Crystal  Symmetry  System  Theory  Result  experiment
Pb2TiVO6  #107  -  GGA-PBEsol  volume 13.0 Å³ per atom  -
potassium thioantimonate  #217  -  HSEsol  magnetic moment 0.00 μB per atom  -
PbSiGe2  P3m1  -  MACE-MPA-0 (machine-learned potential)  lowest optical phonon at the zone centre (negative if imaginary) 31.43 cm⁻¹  -
Rh on Rh(100), at 670 K and 0.5 ML/s  -  -  GGA-PBE  terrace barrier 0.912 eV; descent barrier 1.21 eV  -
half-Heusler YNiBi  F-43m  compare: mixture  GGA-PBEsol  volume in PBEsol 21.75 Å³ per atom; formation energy in PBEsol -0.735 eV per atom  -
GaAlN2  P3m1  -  GGA-PBEsol  lowest optical phonon at the zone centre (negative if imaginary) 181.2 cm⁻¹; mean lattice thermal conductivity at 300 K 174.0 W/(m K); lattice thermal conductivity across the c axis at 300 K 199.9 W/(m K); lattice thermal conductivity along the c axis at 300 K 122.2 W/(m K); mean lattice thermal conductivity at 300 K with a single isotope of each element 186.6 W/(m K)  -
BaAgH3  Pm-3m  temperature: 100  self-consistent phonons (a learned potential corrected by r2SCAN, on DFT's structure as the potential relaxed it when warm)  temperature from which it is stable by SCPH in a potential corrected to r2SCAN 0.0 K  -
indium(III) nitride  -  under uniaxial strain of +1% in the [0001] direction, other dimensions fixed  GGA-PBEsol  mean distance to the nearest neighbour 2.165 Å; shortest distance from In to its first shell of neighbours 2.165 Å; longest distance from In to its first shell of neighbours 2.176 Å  -
Ba2RuH6  #225  -  r2SCAN with spin-orbit coupling  split-off energy of the valence edge in r2SCAN 0.091 eV; spin splitting at the valence edge in r2SCAN 0.000 meV; Rashba coefficient of the valence edge in r2SCAN 0.00 eV Å; spin splitting at the conduction edge in r2SCAN 0.000 meV; Rashba coefficient of the conduction edge in r2SCAN 0.00 eV Å  -
CsAu  Pm-3m  -0.5% biaxial strain in the (001) plane  rSCAN  energy relative to the unstrained cell 0.167 meV/atom; mean in-plane stress, positive in tension -0.116 GPa  -
SmPt2Si2  #129  -  r²SCAN  density 11.33 g/cm³; energy above competing phases -85 meV/atom; states at Fermi level 0.45 per eV per atom  -
AgCu2Al  #164  -  r²SCAN  lowest optical phonon at the zone centre (negative if imaginary) 68.92 cm⁻¹  -
KNd2CuS4  #63  -  PBEsol, harmonic  top of the phonon spectrum by PBEsol 327 cm⁻¹; most imaginary phonon (negative, or 0 if there is none) by PBEsol 0 cm⁻¹; lowest optical phonon at Γ (negative if imaginary) by PBEsol 34 cm⁻¹; mean frequency of Cu's vibrations by PBEsol 118 cm⁻¹; root-mean-square displacement of Cu along one axis at 298 K by PBEsol 0.113 Å; root-mean-square displacement of Cu along one axis at 0 K by PBEsol 0.051 Å  -
copper hydroxide fluoride  #7  -  r²SCAN  volume 9.0 Å³ per atom  Cu(OH)F (P21/c): volume = 9.87 Å³/atom (diffraction)
padmaite (BiPdSe)  -  -  r²SCAN  share of sunlight that a flat surface absorbs 46 %; transmittance of daylight through a film 200 nm thick 0.0 %  -
TiMnRh2  #225  -  r²SCAN  largest atomic moment 3.99 μB; magnetisation 1.00 T; size of the spin polarisation at Fermi level 25 %; lead of parallel spins over the best other order 83 meV per magnetic atom  -
L12 ScPd3  Pm-3m  -  WC  density of states within about 0.2 eV of the Fermi level 0.663 states/eV per atom; mean Fermi velocity 3.687 10⁵ m/s  -
CuAlSiSe4  #82  -  HSE06+D3  calculated band gap 2.30 eV  -
Fe3Co  #65  +1.6% axial strain in the [100] direction  WC  density of states within about 0.2 eV of the Fermi level 0.943 states/eV per atom; mean Fermi velocity 3.142 10⁵ m/s; spin polarisation near the Fermi level -2.99 %; largest spin moment on one atom 2.408 μB  -
ordered Hf0.5Ti0.5O2  #7  -  PET-OMat-S (machine-learned potential)  volume 11.0 Å³ per atom  -
tin triphosphide(0001) surface  #166  -  r²SCAN  work function 4.68 eV  -
Ge3Te2Se  #157  -  r2SCAN+D4  formation energy -0.04 eV per atom  -
KPbF3  R3c  -  r²SCAN  static dielectric constant 11.5  -
quadruple perovskite Cs4Bi2CdCl12  -  -  r2SCAN+rVV10  magnetic moment 0.00 μB per atom  -
KNa2BP2  I4/mmm  -  a fit to the RPA's screening (on r2SCAN's bands)  inverse range of the screening 1.09 Å⁻¹  -
Ca3Au4Ga4  #71  -  r²SCAN  volume 20.6 Å³ per atom  -
B2AsP  I-42d  -  HSE  calculated band gap 1.86 eV  -
NaTi2Cl6  R3  -  r2SCAN+U+rVV10  density 2.66 g/cm³  -
Ba3ZrSn2O9  #123  -  GGA-PBEsol  hole mass (harmonic mean over directions) 1.287 m_e  -
ordered W0.5Mo0.5Se1.5Te0.5  #156  -  PET-OMat-S+D3(BJ) (machine-learned potential)  volume 20.9 Å³ per atom  -
WC-type hafnium monosulfide  -  -  MACE-MPA-0 (machine-learned potential)  elastic constant C44 106.0 GPa; Poisson's ratio (Hill average) 0.252; longitudinal speed of sound in a polycrystal 5.368 km/s; transverse speed of sound in a polycrystal 3.092 km/s; elastic Debye temperature 396.4 K  -
chalcopyrite AgGaSe2  I-42d  -  GGA-PBEsol  bulk modulus 60 GPa  bulk modulus = 65 GPa (chalcopyrite)